Simulation summary

## Co₇Ni [Fm3̄m]
r²SCAN results
atomic volume: 10.8 Å³ per atom

## inverse spinel cobalt gallate [Imma]
HSE06+D3 results
atomic volume: 10.1 Å³ per atom

## monoclinic barium carbonate
r²SCAN results
atomic volume: 15.7 Å³ per atom
lab value: BaCO3 (Pnma): volume = 15.22 Å³/atom (diffraction)

## Fe₅AlSi₄ [P4/mmm]
r²SCAN results
atomic volume: 10.4 Å³ per atom

## Rb2Pa2PuTe6 [C2/m]
r2SCAN+rVV10 results
atomic volume: 41.3 Å³ per atom

## Nb₂TaMo [Fm3̄m]
HSE06 results
atomic volume: 17.1 Å³ per atom

## tantalum(IV) carbide (TaC) [P6̄2m]
TM results
atomic volume: 12.0 Å³ per atom
lab value: TaC (Fm-3m): volume = 11.04 Å³/atom (diffraction)

## Zr2PTe [R3m]
r²SCAN results
atomic volume: 21.6 Å³ per atom

## GaGeBi₂ [Pm]
r2SCAN+rVV10 results
atomic volume: 30.4 Å³ per atom

## SrMg₂N₂ [P3̄m1], +2% biaxial strain in the (0001) plane
vdW-DF results
atomic volume: 15.8 Å³ per atom

## Fe₁₃Co₃ [P4/mmm]
r²SCAN results
atomic volume: 11.5 Å³ per atom

## LiMgHgAs [F4̄3m]
r²SCAN results
atomic volume: 19.1 Å³ per atom

## Sr₂MnTeO₆ [I4/m]
PET-OMat-S (machine-learned potential) results
remark: not the ground state
atomic volume: 13.5 Å³ per atom

## SiGeBi₂Se₆ [P31m]
r2SCAN+D3(BJ) results
atomic volume: 27.7 Å³ per atom

## C₁₂H₂₈N₁₂O₂ [P1̄]
r2SCAN+rVV10 results
atomic volume: 8.1 Å³ per atom
lab value: volume = 8.55 Å³/atom (173 K, diffraction)

## CaAuGa₂ [Cmcm]
r²SCAN results
atomic volume: 19.5 Å³ per atom

## CoMo [Pm3̄m]
EAM (force field) results
remark: not the ground state
atomic volume: 13.7 Å³ per atom

## Sr₂CuInO₃S [P4/nmm], +1.6% biaxial strain in the (001) plane
vdW-DF3-opt1 results
atomic volume: 16.2 Å³ per atom

## Rb₂HgCl₂F₂ [I4/mmm]
r2SCAN+rVV10 results
atomic volume: 24.2 Å³ per atom

## BaSi2 [P4332]
SG4 results
atomic volume: 24.4 Å³ per atom
lab value: BaSi2 (P-3m1): volume = 25.20 Å³/atom (diffraction)

## MoO₂Te [P1̄]
r2SCAN+U results
atomic volume: 15.4 Å³ per atom

## KCu₃O(SO₄)₂Cl [Pnma]
r²SCAN results
atomic volume: 13.9 Å³ per atom
lab value: KCu3O(SO4)2Cl (Pna21): volume = 13.70 Å³/atom (diffraction)

## Cd₂Si₂As₃N [C2]
PBEsol results
atomic volume: 20.0 Å³ per atom

## Zr₂Ta₃Fe [R3̄m]
r²SCAN results
atomic volume: 18.7 Å³ per atom